Calculated properties

compound; symmetry; method; remark; result; measured
defect chalcopyrite In2HgSe4; -; HSE06; -; calculated direct band gap 1.45 eV; band gap = 1.58 eV (experimental column of Table 2)
VZn2Rb3F9; P-3m1, no. 164; HSE06; -; calculated direct band gap 3.07 eV; -
Ba2ZnB2O6; R-3m, no. 166; HSE06; -; "calculated direct band gap 5.66 eV; calculated SOC-corrected band gap 5.66 eV"; -
SiCH2Cl3; P2_1/c, no. 14; HSE06; -; "calculated direct band gap 7.01 eV; calculated SOC-corrected band gap 6.89 eV"; -
AlMg2AgTe4; I-42m, no. 121; HSE06; -; "calculated direct band gap 2.68 eV; calculated SOC-corrected band gap 2.45 eV; calculated smallest direct gap including spin–orbit coupling (SOC) 2.45 eV"; -
C10H9BrN2O3; P-1; HSE06; -; "calculated direct band gap 2.88 eV; calculated SOC-corrected band gap 2.88 eV"; -
Sc2O2S; Fddd, no. 70; r2SCAN; -; calculated direct band gap 2.84 eV; -
CuCm4O7; C2/m, no. 12; r2SCAN; -; calculated direct band gap 1.13 eV; -
Sn3Ba2O8; C2/m, no. 12; r2SCAN0; -; "calculated direct band gap 5.63 eV; density ρ 6.10 g cm⁻³; energy relative to competing phases 60 meV/atom"; -
GeSbBr8; R-3m; r2SCAN+rVV10; -; calculated direct band gap 2.24 eV; -
C17H14BrNO4; P-1; HSE06; -; "calculated direct band gap 3.93 eV; calculated SOC-corrected band gap 3.91 eV"; -
S5I2O18; C2/c, no. 15; HSE06; -; "calculated direct band gap 4.37 eV; calculated SOC-corrected band gap 4.31 eV; calculated smallest direct gap including spin–orbit coupling (SOC) 4.31 eV"; -
Ti2Er2O7 pyrochlore; -; r2SCAN+U; 4f levels left out; calculated direct band gap 3.43 eV; -
NbAl3Sr3Si2O14; P321, no. 150; GW (G0W0 from r2SCAN); -; "calculated direct band gap 6.68 eV; quasiparticle weight at the valence band maximum 0.77; quasi-particle pole strength at the conduction band bottom 0.80; calculated SOC-corrected band gap 6.65 eV; calculated smallest direct gap including spin–orbit coupling (SOC) 6.67 eV"; -
V3Sc2Na3O12 garnet; -; HSE06; -; "calculated direct band gap 4.80 eV; calculated SOC-corrected band gap 4.80 eV"; -
CsNaHgTe2; I-4m2; HSE06; -; "calculated direct band gap 1.12 eV; calculated SOC-corrected band gap 0.92 eV; calculated smallest direct gap including spin–orbit coupling (SOC) 0.92 eV"; -